{"formula": "cubic Ag3CrTe4", "sg": "No. 215", "case": "lattice fixed to that of CrAg3Se4", "xc": "PBEsol+DMFT", "largest lasting moment of a d shell in the paramagnet [μB]": 2.079, "largest instantaneous moment of a d shell [μB]": 2.866}
{"formula": "La5ZnSi3", "sg": "P-62m", "xc": "r²SCAN", "formation energy [eV per atom]": -0.56}
{"formula": "triclinic C10H16N2Se2", "sg": "No. 2", "case": "under 1 GPa", "xc": "LDA", "mean electron effective mass [electron masses]": 2.46}
{"formula": "tetragonal ordered AgIn0.5Ga0.5Se2(101) surface", "sg": "No. 82", "case": "top layer Ag, then Se and Ag, from the bulk band edges", "xc": "HSE06", "surface electron affinity [eV]": 4.64}
{"formula": "cubic CrAsTe", "sg": "No. 198", "case": "evaluated at temperature T = 600 K", "xc": "r²SCAN", "cubic forces at classical thermal displacements percent of harmonic": 23, "four phonon percent of heat carrying phonons scattering": 7, "tunnelling percent of conductivity": 2}
{"formula": "C14 Laves phase Mg2Dy", "xc": "r²SCAN", "width of hyperbolic range [eV]": 0.00, "mean interband ε2 from 800 to 2500 nm": 41}
{"formula": "monoclinic L-histidine (C6H9N3O2)", "xc": "r2SCAN+rVV10", "hole mass (along a) [m_e]": 2.5, "hole mass (along b) [m_e]": 2.6}
{"formula": "tetragonal Sn4La10N3", "sg": "No. 139", "xc": "r²SCAN", "states at the Fermi level [per eV per atom]": 0.66}
{"formula": "monoclinic Cr5RaSe8", "sg": "No. 12", "xc": "r²SCAN", "net magnetic moment [μB per atom]": 1.14}
{"formula": "LiCaNiF6", "sg": "P-31c", "xc": "r2SCAN+U", "electron mass (in the ab plane) [m_e]": 31}
{"formula": "hexagonal Pu2O3", "xc": "r²SCAN", "energy above hull [meV/atom]": 54, "cohesive energy [eV/atom]": 6.38, "density [g/cm³]": 11.94, "formation energy with spin-orbit coupling [eV/atom]": -3.352, "lab value": "density 11.47 g/cm³ (β, theoretical (X-ray) density), formation enthalpy -1656 kJ/mol (298 K, assessed from high-temperature oxygen equilibrium measurements)"}
{"formula": "orthorhombic GaMgBiS4", "sg": "No. 74", "xc": "r²SCAN", "energy above hull [meV/atom]": 87, "cohesive energy [eV/atom]": 3.51, "density [g/cm³]": 4.58, "formation energy with spin-orbit coupling [eV/atom]": -0.799}